Computed values

Calculations on KAuBr4 in P21/c, No. 14 with r2SCAN + SOC yield a spin-splitting energy ΔE (VB) of 0.00 meV, a coefficient α of the SOC-induced valence-band spin splitting of 0.00 eV Å, a spin splitting of the conduction band of 0.00 meV and a k-linear conduction-band spin-splitting coefficient of 0.00 eV Å. Calculations on CeNi2Sn2 in P4/nmm, No. 129 with r²SCAN yield an atomic volume of 20 Å^3/atom. Experiment gives CeNi2Sn2 (I4/mmm) a volume of 19.95 Å³/atom (diffraction). Calculations on RbNaCdS2 in I-4m2, No. 119 with PET-OMat-S (machine-learned potential) yield a compression modulus of 21 GPa. With r2SCAN+rVV10, we obtain for Fm-3m Pt(110) on I-42d ZnGeP2(110) a shortest interatomic distance across the interface of 2.21 Å and an interfacial dipole energy of 0.710 eV. Calculations on TlCeF6 in Fm-3m, No. 225 with r²SCAN yield a modulus of the Tl atomic spin moment with SO coupling of 0.19 μB, a modulus of the Ce atomic spin moment with SO coupling of 0.28 μB and a net μ_spin (SOC) of 0.99 μB per formula unit. Calculations on Ba5Ga6O14 in Cmc21, No. 36 with r²SCAN yield a phonon mean free path at 50% cumulative lattice thermal conductivity at 300 K (BTE, r2SCAN) of 29.1 nm and a four-phonon scattering fraction for heat-carrying modes at 300 K from the Boltzmann transport equation with r2SCAN of 7.2 %. With r²SCAN, we obtain for Y2Pd4Pt2B in P4/mmm (remark: metallic, and in good metals electrons carry most of the heat) a K/G of 4.12, a compressional wave velocity of 4.26 km s⁻¹, a shear-wave speed cs of 1.82 km s⁻¹, an average sound speed v_avg of 2.06 km s⁻¹, a Debye characteristic temperature of 242 K and a κph,min of 0.68 W m⁻¹ K⁻¹. Calculations on Li at the Mg position (LiMg) in Mg2AsN3 in Cmc21, No. 36 (in equilibrium with the host's decomposition products) with r2SCAN with HSE06 band edges (remark: further charges may be stable) yield a formation energy at the VBM for charge state 0 of 2.59 eV and a formation energy at the VBM for charge state -1 of 3.62 eV. With r²SCAN, we obtain for CaRh2In in P4/mmm, No. 123 a mean net atomic charge of Ca from Bader analysis of 1.26 e, a mean net atomic charge of Rh from Bader analysis of -0.84 e and a mean net atomic charge of In from Bader analysis of 0.43 e. With GW (G0W0 from r2SCAN), we obtain for titanium oxide sulfate in Pnma, No. 62 a calculated band gap of 4.4 eV. Calculations on Mo3Bi/a-Al2O3 with r²SCAN (remark: a learned potential made the glass) yield an electrode work function (WF) after interface cleavage of 4.087 eV and a work of separation W_sep without relaxation of 0.303 J/m^2. Calculations on AgNiF6 in R-3, No. 148 with r2SCAN+U yield a root mean square atomic displacement (Ag, ∥ c, 298 K) of 0.087 Å, a root mean square atomic displacement (Ag, ⊥ c, 298 K) of 0.086 Å, a root mean square atomic displacement (Ni, ∥ c, 298 K) of 0.085 Å, a root mean square atomic displacement (Ni, ⊥ c, 298 K) of 0.086 Å, a root mean square atomic displacement (F, ∥ c, 298 K) of 0.125 Å and a root mean square atomic displacement (F, ⊥ c, 298 K) of 0.116 Å.